monoclinic Ac₄RhPtBr₂ (P2/m, monoclinic) by r2SCAN+rVV10 => ε2 at 0.5 eV excluding the intraband (Drude) term 19, ε2 at 0.75 eV excluding the intraband (Drude) term 20, ε2 at 1 eV excluding the intraband (Drude) term 20, ε2 at 1.25 eV excluding the intraband (Drude) term 14, ε2 at 1.5 eV excluding the intraband (Drude) term 8.9, ε2 at 2 eV excluding the intraband (Drude) term 8.5
substitutional P on the Si site at the type-B NiSi₂/Si(111) interface, 1.95 x 10^14 cm^-2 by HSE (remark: a lone dopant may differ; an idealized interface; the same calculation in r2SCAN failed its lab check) => segregation energy from bulk Si -0.58 eV, dopant energy at the interface relative to that in bulk NiSi₂ -0.85 eV, energy to move the dopant from the silicon interior to the NiSi₂ interior 0.26 eV, Schottky barrier height change for electrons relative to the clean interface -0.71 eV
HfTiPdCu (P4mm) by r²SCAN => mean Bader atomic volume of hafnium 18.3 Å3, mean Bader atomic volume of titanium 11.8 Å3, mean Bader atomic volume of palladium 19.4 Å3, mean Bader atomic volume of copper 14.9 Å3
rhombohedral CdRhF₆ (R-3, rhombohedral) by r²SCAN => highest phonon frequency ω_max 658 cm⁻¹, highest LO phonon frequency at Γ 650 cm⁻¹, average phonon frequency ⟨ω⟩ 270 cm⁻¹, Debye temperature ΘD based on the mean phonon frequency ⟨ω⟩ 519 K, largest gap in the phonon spectrum 73 cm⁻¹, vibrational energy at 0 K 50.3 meV per atom
orthorhombic Na₃Y(CO₃)₃ (Ama2, orthorhombic) by r²SCAN => average volume per atom 12 A^3/atom; vs experimental value: volume 11.75 Å³/atom (293 K, diffraction)
monoclinic Tl₂CS₃ (thallium(I) trithiocarbonate) (C2/c, monoclinic) by r2SCAN+rVV10 => calculated minimum vertical gap between the valence and conduction bands 1.85 eV, calculated energy gap including spin-orbit interaction 1.62 eV
tetragonal MgVO₂ (I4₁/amd, tetragonal), zirconium substituting for vanadium (Zr(V)), 1 of 8 replaced by r2SCAN+D3(BJ) => net spin magnetisation per cell 1 Bohr magnetons, largest local spin magnetic moment μ_spin 2.316 Bohr magnetons
Hf3Mn2Ga6 (Pmmn) by r²SCAN => net magnetic moment μ 0.0 Bohr magnetons per atom
tetragonal TaZnGaMg (I-4m2, tetragonal) by HSE (remark: without LO-TO splitting) => maximum zone-center phonon frequency (no LO-TO splitting) 319 cm⁻¹
orthorhombic BaZnOSe (Cmcm, orthorhombic), at 300 kelvin by r²SCAN => median vg of heat-carrying phonons along the κ_max direction 1.9 km s⁻¹, median phonon lifetime (heat-carrying modes, κ_max direction) 3.4 ps
monoclinic Sr₂Sb₂O₂Se₃ (C2/m, monoclinic), p-type conduction by HSE06 with spin–orbit coupling => Seebeck coefficient at 900 K and a carrier concentration of 1e+18 cm⁻³ 585 μV/K, Seebeck coefficient at 900 K and a carrier concentration of 1e+19 cm⁻³ 396 μV/K, Seebeck coefficient at 900 K and a carrier concentration of 1e+20 cm⁻³ 216 μV/K, Seebeck coefficient at 900 K and a carrier concentration of 1e+21 cm⁻³ 81 μV/K
rhombohedral Ti₂SiO (R3m, rhombohedral) by HSE => formation energy from the elements -1.4 eV/atom
hexagonal TcIr₃ (P6₃/mmc, hexagonal), (10-10) surface plane by r²SCAN => surface energy σ 2.9 J/m2
parageorgbokiite (Cu₅O₂(SeO₃)₂Cl₂) by r²SCAN => dE_g/dP 13.0 meV/GPa, calculated hydrostatic deformation potential of the gap (dE_g/dlnV) -0.45 eV, d ln M/d ln V 0.02, K 34.3 GPa
Sc4HfPd5 (P4/mmm) by r²SCAN => electronic DOS at the Fermi energy 0.72 per eV per atom
LiN3 (C2/m), S on N's site, site 4i at 0.38 0 0.26, in equilibrium with the phases into which the crystal would decompose by r2SCAN with HSE06 band edges (remark: further charges may be stable) => E_f(q = +1, EF = E_VBM) 2.25 eV, E_f(q = 0, EF = E_VBM) 4.34 eV, E_f(q = -1, EF = E_VBM) 7.04 eV
orthorhombic Ru₂Co₃Rh (Pmm2, orthorhombic) by MS1 => net magnetic moment μ 1.1 Bohr magnetons per atom
tetragonal YRu₂As₂ (I4/mmm, tetragonal) by r²SCAN (remark: metallic, and in good metals electrons carry most of the heat) => ratio of bulk modulus to shear modulus 2.11, speed of longitudinal sound waves 5.35 km s⁻¹, transverse elastic wave velocity vt 2.88 km s⁻¹, Debye sound velocity vD 3.22 km s⁻¹, θD 370 K, κ_min 0.92 W/m-K
AuTe2F (Cm) by r2SCAN+rVV10 => principal component of the electric field gradient at the fluorine site 12.4 ×10²¹ V/m², asymmetry parameter of the electric field gradient at F 0.08
amorphous Al-Si-O (cation ratio Al:Si = 51:49) by r²SCAN (remark: a learned potential made the glass) => static dielectric constant 6.156
orthorhombic Ti₅Si₂Sb₂ (Cmce, orthorhombic) by r²SCAN => worst-axis ρ0λ 38.0 ×10⁻¹⁶ Ω m²
hexagonal yttrium oxysulfide (P-3m1, trigonal), vacancy on the sulfur sublattice (V(S)), growth conditions giving the lowest defect formation energy by r2SCAN with HSE06 band edges (remark: further charges may be stable) => E_f(q = +2, EF = E_VBM) -4.70 eV, E_f(q = +1, EF = E_VBM) -2.61 eV, E_f(q = 0, EF = E_VBM) 0.37 eV
cubic BaSrNiWO₆ (F-43m, cubic) by a learned potential, harmonic, on a structure that the potential relaxed and DFT didn't => lowest Γ-point optical phonon frequency from a machine-learned potential (negative if imaginary) 21 cm⁻¹, ML-potential frequency of the top Gamma-point phonon excluding the LO shift 853 cm⁻¹, minimum phonon frequency over cell-doubling q-points with a machine-learned interatomic potential (negative values denote imaginary frequencies) 76 cm⁻¹, largest imaginary phonon frequency from a machine-learning potential (given as negative, 0 if none) 0 cm⁻¹, phonon ω_max (MLIP) 853 cm⁻¹, average vibrational frequency calculated with a machine-learned force field 319 cm⁻¹
NaCeBe2H8 (R-3) by HSE => calculated energy band gap 3.4 eV